Calculated properties

perovskite europium manganite by revPBE+D3 → isotropic modulus of rigidity 70.6 GPa, Young's modulus of a randomly oriented polycrystal 184 GPa, isotropic Poisson's ratio 0.306, elastic tensor component C$_{11}$ 228 GPa, elastic tensor component C$_{12}$ 106 GPa, elastic tensor component C$_{13}$ 108 GPa
SmAlO3 (Pnma) by r2SCAN+D4 → isotropic modulus of rigidity 127 GPa, Young's modulus of a randomly oriented polycrystal 315 GPa, isotropic Poisson's ratio 0.242, elastic tensor component C$_{11}$ 322 GPa, elastic tensor component C$_{12}$ 109 GPa, elastic tensor component C$_{13}$ 117 GPa; vs expt.: shear modulus = 123 GPa (perovskite, isotropic aggregate value)
chromia (R$\bar{3}$c, no. 167) by DFT (r2SCAN) → isotropic modulus of rigidity 118 GPa, Young's modulus of a randomly oriented polycrystal 303 GPa, isotropic Poisson's ratio 0.284, elastic tensor component C$_{11}$ 366 GPa, elastic tensor component C$_{12}$ 151 GPa, elastic tensor component C$_{13}$ 179 GPa; vs expt.: shear modulus = 123.2 GPa (α-Al2O3 type (trigonal), single crystal, 293 K, Hill average, ultrasonic pulse), Young's modulus = 314 GPa (experimental value quoted through Pina et al.), Poisson's ratio = 0.276 (α-Al2O3 type (trigonal), single crystal, 293 K, Hill average, ultrasonic pulse), C11 = 374 GPa (single crystal), C12 = 148 GPa (eskolaite, 298 K), C13 = 175 GPa (single crystal)
orthorhombic OsB2 (Pmmn) by PBE+D3 → isotropic modulus of rigidity 182 GPa, Young's modulus of a randomly oriented polycrystal 460 GPa, isotropic Poisson's ratio 0.266, elastic tensor component C$_{11}$ 569 GPa, elastic tensor component C$_{12}$ 186 GPa, elastic tensor component C$_{13}$ 128 GPa; vs expt.: Young's modulus = 410 GPa
AlB2-type scandium diboride by PBE+D3 → isotropic modulus of rigidity 209 GPa, Young's modulus of a randomly oriented polycrystal 466 GPa, isotropic Poisson's ratio 0.115, elastic tensor component C$_{11}$ 523 GPa, elastic tensor component C$_{12}$ 48.2 GPa, elastic tensor component C$_{13}$ 72.7 GPa; vs expt.: Young's modulus = 480 GPa (experiment quoted from Levchenko et al.)
perovskite KNiF3 (Pm-3m) by r2SCANh → isotropic modulus of rigidity 47.9 GPa, Young's modulus of a randomly oriented polycrystal 122 GPa, isotropic Poisson's ratio 0.276, elastic tensor component C$_{11}$ 175 GPa, elastic tensor component C$_{12}$ 49.3 GPa, elastic tensor component C$_{13}$ 49.3 GPa; vs expt.: shear modulus = 45.6 GPa (perovskite, 298 K, Hill average of measured single-crystal constants, ultrasonic pulse), Poisson's ratio = 0.273 (perovskite, 298 K, Hill average of measured single-crystal constants, ultrasonic pulse)
Cs2AgBiCl6 double perovskite (Fm-3m) by BLYP → isotropic modulus of rigidity 5.71 GPa, Young's modulus of a randomly oriented polycrystal 15.6 GPa, isotropic Poisson's ratio 0.364, elastic tensor component C$_{11}$ 24.9 GPa, elastic tensor component C$_{12}$ 16.2 GPa, elastic tensor component C$_{13}$ 16.2 GPa; vs expt.: C11 = 42.8 GPa (single crystal, 293 K, Brillouin light scattering), C12 = 21.2 GPa (single crystal, 293 K, Brillouin light scattering)
Zr3Al (Pm-3m) by vdW-DF-cx → isotropic modulus of rigidity 58.7 GPa, Young's modulus of a randomly oriented polycrystal 149 GPa, isotropic Poisson's ratio 0.266, elastic tensor component C$_{11}$ 156 GPa, elastic tensor component C$_{12}$ 81.2 GPa, elastic tensor component C$_{13}$ 81.2 GPa; vs expt.: Young's modulus = 135 GPa (L1_2)
EuB6 (Pm-3m) by optB88-vdW → isotropic modulus of rigidity 108 GPa, Young's modulus of a randomly oriented polycrystal 262 GPa, isotropic Poisson's ratio 0.219, elastic tensor component C$_{11}$ 437 GPa, elastic tensor component C$_{12}$ 14.3 GPa, elastic tensor component C$_{13}$ 14.3 GPa; vs expt.: C11 = 415 GPa (single crystal, 200 K, ultrasonic), C12 = 42 GPa (single crystal, 200 K, ultrasonic)
goslarite (ZnSO$_{4}$·7H$_{2}$O) by r2SCAN0 → isotropic modulus of rigidity 11.7 GPa, Young's modulus of a randomly oriented polycrystal 30.7 GPa, isotropic Poisson's ratio 0.313, elastic tensor component C$_{11}$ 39.8 GPa, elastic tensor component C$_{12}$ 22.2 GPa, elastic tensor component C$_{13}$ 21.5 GPa